{"formula": "NiIrO4", "sg": "P2/c", "xc": "r²SCAN", "remark": "the magnetic order is undecided", "maximum on-site magnetic moment [μ_B]": 1.15, "magnetization [T]": 0.00, "absolute value of the spin polarization at EF [%]": 0.00}
{"formula": "RuGe2", "sg": "P4/mmm", "case": "on the lattice of RuSi2", "xc": "r²SCAN", "incompressibility [GPa]": 257}
{"formula": "BaPrCuFeO5", "sg": "P4mm", "xc": "r2SCAN+U", "incompressibility [GPa]": 128}
{"formula": "Co2Ge3", "sg": "C2/c", "xc": "r²SCAN", "elastic constant C44 [GPa]": 93.7, "elastic constant C55 [GPa]": 116, "elastic constant C66 [GPa]": 61.4, "elastic constant C15 [GPa]": 23.4, "elastic constant C25 [GPa]": -14.0, "elastic constant C35 [GPa]": 5.2}
{"formula": "BaCa5Te6", "sg": "C2/m", "case": "Te monovacancy, crystallographic position 8j, x/a = 0.24, y/b = 0.33, z/c = 0.74", "xc": "r2SCAN+rVV10 with HSE06 band edges", "remark": "further charges may be stable", "ε(+/2+) − Ev [eV]": 1.19, "Ec − ε(+/2+) [eV]": 1.07, "ε(0/+) − Ev [eV]": 2.02, "Ec − ε(0/+) [eV]": 0.24}
{"formula": "ScZn2SbS3O3", "sg": "P1", "xc": "r2SCAN+rVV10", "remark": "doubtful: the cell and its end members may not have kept one structure", "mixing energy relative to ScZn2SbO6 and ScZn2SbS6 in the R3 structure [meV atom⁻¹]": 71.88}
{"formula": "Sc4Bi3", "sg": "I-43d", "xc": "r²SCAN", "Curie temperature [K]": 599, "T_ord (mean field) [K]": 794, "Weiss constant θ [K]": 794, "magnon bandwidth W [meV]": 886}
{"formula": "MnFe2InC", "sg": "C2/m", "xc": "r²SCAN", "remark": "metallic, and in good metals electrons carry most of the heat", "bulk modulus divided by modulus of rigidity": 1.68, "longitudinal speed of sound [km s⁻¹]": 5.67, "S-wave velocity VS [km s⁻¹]": 3.27, "average sound velocity [km s⁻¹]": 3.63, "Debye temperature (ΘD) [K]": 463, "glass limit of κ_lat [W m⁻¹ K⁻¹]": 1.3}
{"formula": "Ti5Pt5GaGe2Si2", "sg": "I-4m2", "xc": "r²SCAN", "formation energy from the elements [eV per atom]": -0.97}
{"formula": "Ti11B18C2", "sg": "P-6m2", "xc": "r²SCAN", "incompressibility [GPa]": 259}
{"formula": "barytocalcite barium calcium carbonate", "case": "O interstitial, in the growth environment that most promotes this defect", "xc": "r2SCAN with HSE06 band edges", "remark": "further charges may be stable", "formation energy E_f of the defect with charge 0 for a Fermi level at the top of the valence band [eV]": 2.62, "formation energy E_f of the defect with charge -1 for a Fermi level at the top of the valence band [eV]": 4.91, "formation energy E_f of the defect with charge -2 for a Fermi level at the top of the valence band [eV]": 7.29}
{"formula": "YbNi4Zn", "sg": "F-43m", "xc": "LDA", "remark": "doubtful", "electronic density of states near the Fermi level (within about 0.2 eV) [states/eV per atom]": 1.091}
{"formula": "ordered BaTe0.5S0.5", "sg": "P63/mmc", "case": "calculated at 600 K", "xc": "r2SCAN+rVV10", "100 × F_cubic/F_harmonic at classical thermal displacements": 30, "percentage contribution of four-phonon processes to the scattering of heat-carrying phonons": 14, "percent of lattice heat conduction due to interband phonon tunneling": 9}
{"formula": "NaP5", "sg": "Pnma", "xc": "r²SCAN", "formation energy from the elements [eV per atom]": -0.25}
{"formula": "Mn3W3Si2", "sg": "R32", "xc": "AM05", "electronic density of states near the Fermi level (within about 0.4 eV) [states/eV per atom]": 0.838, "mixing energy relative to Mn3Si and W3Si in the Pm-3n structure [meV atom⁻¹]": 7.756}
{"formula": "breyite (CaSiO3)", "sg": "P-1", "case": "electrons", "xc": "r2SCAN+SOC", "Seebeck coefficient at 300 K and a carrier concentration of 1e+18 cm⁻³ [μV K⁻¹]": -405, "Seebeck coefficient at 300 K and a carrier concentration of 1e+19 cm⁻³ [μV K⁻¹]": -214, "Seebeck coefficient at 300 K and a carrier concentration of 1e+20 cm⁻³ [μV K⁻¹]": -69}
{"formula": "Zn3In4", "sg": "P6/mmm", "xc": "r²SCAN", "wavelength of the reflectance dip [nm]": 720, "dip reflectance [%]": 84}
{"formula": "Ba4GeP4", "sg": "P-43n", "case": "calculated at 600 K", "xc": "r2SCAN+rVV10", "100 × F_cubic/F_harmonic at classical thermal displacements": 29, "percentage contribution of four-phonon processes to the scattering of heat-carrying phonons": 9, "percent of lattice heat conduction due to interband phonon tunneling": 22}
{"formula": "indium monotelluride", "sg": "P-6m2", "xc": "HSE06", "calculated minimum direct band gap [eV]": 1.02, "calculated E_gap with SO coupling [eV]": 0.91, "calculated Eg^dir (with SOC) [eV]": 0.91, "experiment": "InTe (I4/mcm): band gap = 0.22 eV (polycrystal, optical absorption); InTe (tetragonal TlSe-type, I4/mcm): band gap = 0.4 eV (77 K, scanning tunnelling spectroscopy)"}
{"formula": "Pd2InBi", "sg": "P4/mmm", "xc": "r²SCAN", "Pd 4d electron count per atom (filled states)": 9.4, "centroid of the occupied Pd 4d PDOS (EF = 0) [eV]": -3.05, "In 5s electron count per atom (filled states)": 1.1, "centroid of the occupied In 5s PDOS (EF = 0) [eV]": -6.61, "In 5p electron count per atom (filled states)": 2.0, "centroid of the occupied In 5p PDOS (EF = 0) [eV]": -3.91}
{"formula": "C8H2F4O4", "sg": "C2/m", "xc": "rVV10", "remark": "without LO-TO splitting", "ω_max(Γ) [cm⁻¹]": 3036}
{"formula": "Cs2CdSnCl6", "sg": "Fm-3m", "xc": "r2SCAN+rVV10 shifted to the HSE06 gap", "photon energy hν at the 10 per micron onset of direct absorption [eV]": 3.41, "α at 589 nm (direct transitions only) [per μm]": 0.00, "maximum theoretical PV efficiency for a 0.5-micrometer-thick absorber (direct absorption only) [%]": 1.2}
{"formula": "InScO3", "sg": "P63/mmc", "xc": "PBEsol", "average volume per atom [A^3/atom]": 12.8}
{"formula": "CaPS3", "sg": "C2/m", "case": "two-dimensional structure, 1-layer-thick film", "xc": "HSE06+D3(BJ)", "surface EA [eV]": 3.88}